Simulation summary

formula  space group  system  method  remark  highest phonon wavenumber at q = 0 (without LO–TO splitting) [1/cm]  measured
C  Fd-3m  -  GGA-PBEsol  without LO-TO splitting  1310  highest zone-centre phonon 1332.3 cm⁻¹ (diamond, Raman)
VZrCSi  #123  -  MACE-MPA-0 (machine-learned potential)  without LO-TO splitting  429  -
AgAlTe2  I-42d  -  GGA-PBEsol  without LO-TO splitting  312  -
Ca2ZnP2  #139  -  PBEsol+D3(BJ)  without LO-TO splitting  435  -
θ-Al2Cu  -  P = 1.5 GPa  GGA-PBEsol  without LO-TO splitting  333  -
zinc-blende ZnS  -  P = 5 GPa  GGA-PBEsol  without LO-TO splitting  307  ZnS (F-43m) at ambient pressure: highest zone-centre phonon 277 cm⁻¹ (Raman scattering at room temperature)
rutile stannic oxide  #136  -1% strain applied along the [001] axis  PET-MAD-S 1.6 (machine-learned potential)  without LO-TO splitting  761  unstrained SnO2 (P42/mnm): highest zone-centre phonon 781 cm⁻¹ (Raman)
AlP3N4  P-43m  -  PET-OMat-S (machine-learned potential)  without LO-TO splitting  446  -
K2Pd3Te4  #166  -  r2SCAN+rVV10  without LO-TO splitting  217  -
lead titanium oxide  #99  +2.4% biaxial strain parallel to (001)  vdW-DF-C09  without LO-TO splitting  556  unstrained PbTiO3 (tetragonal perovskite, P4mm): highest zone-centre phonon 626.8 cm⁻¹ (ceramic, 300 K, unpolarised Raman)
ZrNbN  #156  -  r²SCAN  without LO-TO splitting  506  -
infinite-layer CaCuO2  -  -  GGA-PBEsol  without LO-TO splitting  600  CaCuO2 (infinite-layer, P4/mmm): highest zone-centre phonon 573 cm⁻¹ (film, 300 K, infrared reflectivity)
ordered ZnS0.5Se0.5  #156  -  PET-MAD-S 1.6 (machine-learned potential)  without LO-TO splitting  327  -
Hf2ZrTiN4  #99  -  SevenNet-l3i5 (machine-learned potential)  without LO-TO splitting  577  -
neodymium dititanate  #122  -  r²SCAN  without LO-TO splitting  749  -
ordered Hf0.5Zr0.5N  #123  -  r²SCAN  without LO-TO splitting  509  -